First electron affinity
- cesium: 0.47 eV
- gadolinium: 0.21 eV
- cadmium: no stable anion
- praseodymium: 0.11 eV
- dysprosium: 0.015 eV
- chlorine: 3.61 eV
- aluminum: 0.43 eV
- cobalt: 0.66 eV
- ytterbium: no stable anion
- astatine: 2.42 eV